[r²SCAN] CaMg30O32Y (space group P4/mmm): E_above_hull = 73 meV per atom, E_coh per atom = 5.24 eV atom⁻¹, density of states at the Fermi level = 0.03 per eV per atom, bare electronic specific heat coefficient γ = 3.8 mJ/(mol K²), ρ_calc = 3.63 g cm⁻³
[r²SCAN] Al4Mn5Ti (space group P4/mmm): E_above_hull = 53 meV per atom, E_coh per atom = 3.79 eV atom⁻¹, density of states at the Fermi level = 0.51 per eV per atom, bare electronic specific heat coefficient γ = 12.0 mJ/(mol K²), ρ_calc = 5.06 g cm⁻³
[r²SCAN] FeHfMnTi (space group P4mm): E_above_hull = 85 meV per atom, E_coh per atom = 4.84 eV atom⁻¹, density of states at the Fermi level = 1.02 per eV per atom, bare electronic specific heat coefficient γ = 9.60 mJ/(mol K²), ρ_calc = 8.97 g cm⁻³, ΔHf (incl. SOC) = -0.108 eV atom⁻¹
[r²SCAN] Au6Cu5Ga (space group Immm): E_above_hull = 16 meV per atom, E_coh per atom = 3.64 eV atom⁻¹, density of states at the Fermi level = 0.30 per eV per atom, bare electronic specific heat coefficient γ = 8.5 mJ/(mol K²), ρ_calc = 14.67 g cm⁻³, ΔHf (incl. SOC) = -0.077 eV atom⁻¹
[r²SCAN] Ir2NbSi (space group Cmcm): E_above_hull = 67 meV per atom, E_coh per atom = 7.09 eV atom⁻¹, density of states at the Fermi level = 0.40 per eV per atom, bare electronic specific heat coefficient γ = 3.80 mJ/(mol K²), ρ_calc = 14.21 g cm⁻³, ΔHf (incl. SOC) = -0.736 eV atom⁻¹
[r2SCAN+rVV10] SbSc3Te3 (space group I4_132): E_above_hull = 8 meV per atom, E_coh per atom = 4.62 eV atom⁻¹, density of states at the Fermi level = 0.06 per eV per atom, bare electronic specific heat coefficient γ = 0.98 mJ/(mol K²), ρ_calc = 5.34 g cm⁻³, ΔHf (incl. SOC) = -1.340 eV atom⁻¹
[r²SCAN] a-Co78Si11Zr11 (remark: a learned potential made the glass): S_vib at T = 300 K = 3.61 k_B per atom, energy of zero-point motion = 36.8 meV per atom
[r²SCAN] La4MgO13Si3 (space group P6_3): vibrational entropy at 50 K = 27 J/(mol K), vibrational entropy at 100 K = 105 J/(mol K), vibrational entropy at 200 K = 271 J/(mol K), vibrational entropy at 298 K = 407 J/(mol K), vibrational entropy at 600 K = 710 J/(mol K), vibrational entropy at 1000 K = 960 J/(mol K)
[r2SCAN, harmonic] La2Pt4In3 (space group C2/m): upper-to-lower edge frequency ratio of the lowest phonon band gap (r2SCAN, 1 if no gap) = 1.3, DFT-r2SCAN zero point energy = 17.5 meV per atom, entropy of lattice vibrations at 298 K at the r2SCAN level = 432.9 J/(mol K)
[PBEsol+DMFT] CsMoO6Te (space group P312): electronic specific heat coefficient = 6.840 mJ/(mol K²)
[r²SCAN] CaLa3Ru (space group Pm-3m): E_above_hull = 37 meV per atom, E_coh per atom = 4.21 eV atom⁻¹, density of states at the Fermi level = 0.80 per eV per atom, bare electronic specific heat coefficient γ = 9.40 mJ/(mol K²), ρ_calc = 5.12 g cm⁻³
[PBEsol+DMFT] CoMn2Ni (space group Cmmm): electronic specific heat coefficient = 47.92 mJ/(mol K²)
[r²SCAN] behierite (BO4Ta): third-law entropy at 298.15 K = 68.88 J/(mol K)
[r2SCAN+rVV10] InTe (space group Fm-3m): CV,m at 50 K = 31.8 J/(mol K), CV,m at 100 K = 44.2 J/(mol K), CV,m at 200 K = 48.4 J/(mol K), CV,m at 298 K = 49.2 J/(mol K), CV,m at 600 K = 49.8 J/(mol K), CV,m at 1000 K = 49.8 J/(mol K) [lab value: InTe (I4/mcm): heat capacity 50.68 J/(mol K) (298.15 K, adiabatic calorimetry)]
[r²SCAN] BiIn2MoO8 (space group Cmmm): E_above_hull = 104 meV per atom, E_coh per atom = 4.64 eV atom⁻¹, density of states at the Fermi level = 0.13 per eV per atom, bare electronic specific heat coefficient γ = 3.6 mJ/(mol K²), ρ_calc = 7.09 g cm⁻³, ΔHf (incl. SOC) = -1.644 eV atom⁻¹
[PBEsol+DMFT] Co4Ni3Pd3 (space group P3m1): electronic specific heat coefficient = 238.7 mJ/(mol K²)
[PET-MAD, harmonic, at constant volume, on a structure that the potential relaxed and DFT didn't] AlNO4 (space group Pca2_1): harmonic vibrational heat capacity at T = 298 K using a machine-learning force field (MLFF) = 90.6 J/(mol K)
[r²SCAN] As4SY5 (space group Immm): E_above_hull = 5 meV per atom, E_coh per atom = 5.44 eV atom⁻¹, density of states at the Fermi level = 0.18 per eV per atom, bare electronic specific heat coefficient γ = 4.4 mJ/(mol K²), ρ_calc = 5.37 g cm⁻³
[r²SCAN] Ca3Ru2O7 (space group Cmc21): CV,m at 50 K = 28 J/(mol K), CV,m at 100 K = 96 J/(mol K), CV,m at 200 K = 196 J/(mol K), CV,m at 298 K = 241 J/(mol K), CV,m at 600 K = 282 J/(mol K), CV,m at 1000 K = 293 J/(mol K)
[r2SCAN+rVV10] melt-quenched amorphous SiBOxNy (Si:B = 90:10, O:N = 75:25) (remark: a learned potential made the glass): S_vib at T = 300 K = 1.52 k_B per atom, energy of zero-point motion = 109 meV per atom
[r2SCAN+rVV10] La4GeTeS2 (space group P2/m): E_above_hull = 46 meV per atom, E_coh per atom = 5.66 eV atom⁻¹, density of states at the Fermi level = 0.39 per eV per atom, bare electronic specific heat coefficient γ = 7.28 mJ/(mol K²), ρ_calc = 5.92 g cm⁻³, ΔHf (incl. SOC) = -1.954 eV atom⁻¹
[r2SCAN+rVV10] La6Bi3Sb2Te (space group C2/m): E_above_hull = 4 meV per atom, E_coh per atom = 4.92 eV atom⁻¹, density of states at the Fermi level = 0.24 per eV per atom, bare electronic specific heat coefficient γ = 6.7 mJ/(mol K²), ρ_calc = 7.16 g cm⁻³, ΔHf (incl. SOC) = -1.484 eV atom⁻¹
[r2SCAN+rVV10] Ca5SnTe6 (space group C2/m): vibrational entropy at 50 K = 78 J/(mol K), vibrational entropy at 100 K = 209 J/(mol K), vibrational entropy at 200 K = 390 J/(mol K), vibrational entropy at 298 K = 504 J/(mol K), vibrational entropy at 600 K = 709 J/(mol K), vibrational entropy at 1000 K = 862 J/(mol K)
[r2SCAN, harmonic, at constant volume] GaSiO3 (space group P-31m): constant-volume heat capacity at 298 K (r2SCAN, harmonic approximation) = 79.5 J/(mol K)
[r2SCAN+rVV10] melt-quenched amorphous Hf0.43Ta0.3Lu0.27O2.015 (remark: a learned potential made the glass): S_vib at T = 300 K = 2.55 k_B per atom, energy of zero-point motion = 66.8 meV per atom
[r2SCAN+rVV10] Bi4Ti (space group P4/mcc): E_above_hull = 70 meV per atom, E_coh per atom = 3.07 eV atom⁻¹, density of states at the Fermi level = 0.68 per eV per atom, bare electronic specific heat coefficient γ = 8.00 mJ/(mol K²), ρ_calc = 10.05 g cm⁻³, ΔHf (incl. SOC) = -0.042 eV atom⁻¹
[PBEsol] BeMg3Se4 (space group P-43m): mean clamped-ion dielectric constant = 5.177, isotropically averaged linear thermal expansion coefficient (TEC) at 300 K = 6.102 ppm/K, overall Grueneisen parameter (T = 300 K) = 0.630, Cp(300 K) = 179.76 J/(mol K), third-law entropy at 298.15 K = 243.76 J/(mol K), n∞ (orientational average) = 2.275
[r2SCAN+rVV10] AsLa6Sb2Se3 (space group C2/m): E_above_hull = 15 meV per atom, E_coh per atom = 5.47 eV atom⁻¹, density of states at the Fermi level = 0.40 per eV per atom, bare electronic specific heat coefficient γ = 11.4 mJ/(mol K²), ρ_calc = 6.29 g cm⁻³, ΔHf (incl. SOC) = -1.964 eV atom⁻¹
[PBEsol+DMFT] Co3IrNb2 (space group R-3m): electronic specific heat coefficient = 27.594 mJ/(mol K²)
[PBEsol+DMFT] CuRuZn2 (space group P4/mmm): electronic specific heat coefficient = 4.460 mJ/(mol K²)
[r²SCAN] NbPd5Pt6 (space group Immm): E_above_hull = 0.0 meV per atom, E_coh per atom = 5.38 eV atom⁻¹, density of states at the Fermi level = 1.11 per eV per atom, bare electronic specific heat coefficient γ = 31.6 mJ/(mol K²), ρ_calc = 16.33 g cm⁻³, ΔHf (incl. SOC) = -0.292 eV atom⁻¹
[r2SCAN+U] CrF6Na3 (space group P2_1/c): vibrational entropy at 50 K = 18 J/(mol K), vibrational entropy at 100 K = 68 J/(mol K), vibrational entropy at 200 K = 169 J/(mol K), vibrational entropy at 298 K = 248 J/(mol K), vibrational entropy at 600 K = 408 J/(mol K), vibrational entropy at 1000 K = 532 J/(mol K)